Simulation summary

Compound  Symmetry  System  Method  Result  experiment
spinel Zr3N4  -  -  optB86b-vdW  V/N 13.6 Å³/atom  Zr3N4 (I-43d): volume = 10.94 Å³/atom (diffraction)
Li2MgCoF6  R3  neutral Li vacancy (3-fold site), 40-atom cell  r2SCAN meta-GGA  total spin moment per cell 13 μB; maximum local spin moment 2.877 μB  -
K3NaRe2O9  P63/mmc  -  r2SCAN meta-GGA  calculated lowest direct bandgap including spin-orbit interaction 2.23 eV  -
AgGaP2Se5S  P1  -  r2SCAN+D3(BJ)  conduction-band effective mass 0.24 m_0  -